First-principles data

Ba1 Ca1 Sr6 (Pm-3, no. 200); DFT-r2SCAN; bulk modulus 11 GPa
MoSeS (P-6m2); HSE06+SOC; undoped Seebeck coefficient (600 K) -201 μV/K; undoped Seebeck coefficient (900 K) -140 μV/K
Y8CN3S4 (R-3m); DFT-r2SCAN; interband ε2 (0.5 eV) 1.2; interband ε2 (0.75 eV) 0.69; interband ε2 (1 eV) 1.7; interband ε2 (1.25 eV) 3.3; interband ε2 (1.5 eV) 3.1; interband ε2 (2 eV) 2.0
P1 Rh1 S1 (P2<sub>1</sub>3, no. 198); DFT-r2SCAN; mean phonon frequency (Rh) 211 cm-1; mean phonon frequency (P) 367 cm-1; mean phonon frequency (S) 338 cm-1
Nb1 O4 Ta1 (I4<sub>1</sub>md, no. 109); DFT-r2SCAN; elastic constant (C11) 471 GPa; elastic constant (C12) 133 GPa; elastic constant (C13) 200 GPa; elastic constant (C33) 374 GPa; elastic constant (C44) 79.3 GPa; elastic constant (C66) 56.2 GPa
CaY3Au4 (R-3m); DFT-r2SCAN; resistivity times mean free path along worst axis 14.8 ×10⁻¹⁶ Ω m²
I1 Mn1 O6 Rb1 (P312, no. 149); DFT-r2SCAN; Curie Weiss temperature -20 K
Ag2 La6 Ni1 (P2<sub>1</sub>/c, no. 14); DFT-r2SCAN; site moments (Ni) 0.04 μB
F6 Hg1 Zr1 (Fm-3m, no. 225); DFT-r2SCAN; energy above hull 68 meV/atom; cohesive energy 4.51 eV/atom; density 4.23 g/cm³; formation energy with spin-orbit coupling -3.069 eV/atom
MnGa2S4 (C2/c); DFT-r2SCAN; vibrational free energy (50 K) 40 meV/atom; vibrational free energy (100 K) 36 meV/atom; vibrational free energy (200 K) 21 meV/atom; vibrational free energy (298 K) -5 meV/atom; vibrational free energy (600 K) -125 meV/atom; vibrational free energy (1000 K) -343 meV/atom
Al1 B2 Ga1 P4 (Amm2, no. 38); SevenNet-l3i5 (machine-learned potential); lowest optical phonon at the zone centre (negative if imaginary) 114.7 cm⁻¹
Al2 Cu2 S1 Se3 (C2, no. 5), point defect N<sub>Se</sub>, direct coordinates 0.25 0.73 0.75, Wyckoff symbol 4c; r²SCAN with HSE06 band edges (remark: further charges may be stable); unpaired electrons (charge 0) 1; unpaired electrons (charge -1) 0.00
Ca1 Ni1 O6 Ru1 (P312, no. 149), at the lattice parameters of BaRuNiO<sub>6</sub>; DFT-HSE06 (remark: doubtful: the run may have ended in a false, metastable or unconverged electronic or spin state); calculated band gap 0.00 eV
Co1 Sb1 Sc1 (P6<sub>3</sub>mc, no. 186); DFT-r2SCAN; states at Fermi level with spin-orbit coupling 0.40 per eV per atom
Ba1 Ge1 S3 (P2<sub>1</sub>/c, no. 14), (100) surface plane; band alignment in G0W0 (on r²SCAN's bands); surface ionisation energy by G0W0 at the most stable face 6.69 eV; surface electron affinity by G0W0 at the most stable face 2.65 eV
CdV<sub>2</sub>O<sub>6</sub> (cadmium metavanadate) (C2/m, no. 12); DFT-r2SCAN; elastic constant (C11) 47.4 GPa; elastic constant (C12) 15.8 GPa; elastic constant (C13) 21.6 GPa; elastic constant (C22) 202 GPa; elastic constant (C23) 51.1 GPa; elastic constant (C33) 77.3 GPa
Cr3 O5 Rb1 (C2/m, no. 12); r²SCAN+U; mean Bader charge (Rb) 0.85 e; mean Bader charge (Cr) 1.82 e; mean Bader charge (O) -1.26 e
Al1 As1 Ga2 Te3 (Cm, no. 8), at T = 600 K; r²SCAN+rVV10; frequency below which heat is carried in 100 nm grains (50%) 52 cm-1; frequency below which heat is carried in 100 nm grains (90%) 95 cm-1
interface between Ga (010) and Ti-terminated Ti<sub>2</sub>SC (0001); r²SCAN+rVV10; work of separation 3.57 J/m²; work of adhesion (at most twice the metal's surface energy) 2.64 J/m²; contact angle 0 degrees; spacing 2.08 Å
As1 O5 Ta1 (Pnma, no. 62); DFT-r2SCAN; mean electron mass 0.94 m_e
MoO<sub>2</sub> (molybdenum dioxide) (Fm-3m, no. 225), at T = 300 K; r²SCAN+U; frequency below which heat is carried (50%) 127 cm-1; frequency below which heat is carried (90%) 436 cm-1
Ag<sub>2</sub>PdCl<sub>4</sub> (silver tetrachloropalladate) (Cmce, no. 64); r²SCAN+SOC (remark: The undoped crystal's own electrons and holes change the coefficient by 10 μV/K or more up to 10¹⁸ per cm³ at 900 K, and the second set's often at heavier doping and lower temperature too. Those values hang on the gap, and on giving electrons and holes the same relaxation time. r2SCAN usually makes a gap too narrow. HSE06 gives these bands a gap of 2.32 eV); undoped Seebeck coefficient (a, 600 K) 788 μV/K; undoped Seebeck coefficient (a, 900 K) 602 μV/K; undoped Seebeck coefficient (b, 600 K) 719 μV/K; undoped Seebeck coefficient (b, 900 K) 581 μV/K; undoped Seebeck coefficient (c, 600 K) 704 μV/K; undoped Seebeck coefficient (c, 900 K) 568 μV/K
BaNiPuO6 (C2/c); r²SCAN+U; largest spin moment within a sphere 1.26 μB
C5H4Br2CuN (P21/c); r²SCAN+rVV10; shear modulus 5.7 GPa; Young's modulus 15.2 GPa; Poisson ratio 0.34; density 2.93 g/cm³; hydrostatic bulk modulus 15.7 GPa; universal anisotropy index 1.4
cinnabar-type mercury selenide; DFT-r2SCAN; shear modulus 11 GPa; Young's modulus 26 GPa; vs experiment: HgSe (F-43m): shear modulus = 14.8 GPa (isotropic average of measured elastic constants)
Ag2 Ca1 Ga1 (Pnma, no. 62); DFT-r2SCAN; colour CIELAB (L*) 83; colour CIELAB (a*) -1; colour CIELAB (b*) -2; colour CIELAB (C*) 2
InGaF4 (C2/c); DFT-r2SCAN; mean Bader charge (In) 0.94 e; mean Bader charge (Ga) 2.18 e; mean Bader charge (F) -0.78 e
CrNbO<sub>4</sub> (chromium niobate) (I4<sub>1</sub>md, no. 109), gap: HSE06, wavelength: 193, thickness: 500; r²SCAN+U with independent particles and HSE06's gap, where absorption reaches 1 per μm (remark: by direct transitions alone, 0.23 eV above the indirect gap); photon energy at which absorption reaches 1 per μm 3.81 eV
La3 Mg1 Pt8 (R3m, no. 160); DFT-r2SCAN; absorption of a small sphere in water (400 to 700 nm) 14 μm²/μm³; absorption of a small sphere in water (700 to 1350 nm) 4.9 μm²/μm³
C<sub>3</sub>H<sub>5</sub>AuClN (P2<sub>1</sub>/m, no. 11), under an applied pressure of 4 GPa; HSE06+D3; calculated smallest direct gap 4.338 eV; hole mass (harmonic mean over directions) 2.031 m_e
In<sub>0.41</sub>Sn<sub>0.36</sub>Al<sub>0.23</sub>O<sub>1.68</sub> glass; r²SCAN+rVV10 (remark: a learned potential made the glass); harmonic heat capacity (100 K) 0.166 J/(g K); harmonic heat capacity (150 K) 0.250 J/(g K); harmonic heat capacity (200 K) 0.317 J/(g K); harmonic heat capacity (250 K) 0.368 J/(g K); harmonic heat capacity (300 K) 0.406 J/(g K); harmonic heat capacity (400 K) 0.455 J/(g K)
Hg1 K1 Na1 Te2 (I-4m2, no. 119), neutral point defect Te<sub>Hg</sub>, 25-site supercell; DSH; calculated widest gap near the Fermi level 1.735 eV; calculated gap between filled and empty levels 1.735 eV